Calculated properties

compound & space group & measured & theory & electron phonon coupling lambda & three lowest branches share of lambda [%] & superconducting temperature [K] & superconducting temperature anisotropic [K] & Sommerfeld coefficient with phonon enhancement [mJ/(K² mol of formula units)] & states of both spins at Fermi level [per eV per atom] \\
\hline
Ti2AlN & P63/mmc & Sommerfeld coefficient = 5.92 mJ/(mol K²) (MAX phase, low-temperature heat capacity) & r2SCAN & 0.28 & 14 & 0.00 & 0.00 & 5.5 & 0.46 \\
L12 Ni3Sn & Pm-3m & Ni3Sn (P63/mmc): Sommerfeld coefficient = 9 mJ/(mol K²) (from the heat capacity, on a polycrystal) & PBEsol + spin-orbit coupling & 0.11 & 50 & 0.00 & 0.00 & 8.1 & 0.78 \\
ThCr2Si2-type Ir$_2$YSi$_2$ & - & Ir2YSi2 (P4/nmm): superconducting temperature = 2.52 K (by heat capacity, on a polycrystal), Sommerfeld coefficient = 8 mJ/(mol K²) (from the heat capacity, on a polycrystal) & r2SCAN & 0.34 & 25 & 0.00 & 0.14 & 6.3 & 0.40 \\
tetragonal Al$_3$Zr & - & Sommerfeld coefficient = 2.7 mJ/(mol K²) (tetragonal) & r2SCAN & 0.18 & 16 & 0.00 & 0.00 & 2.6 & 0.24 \\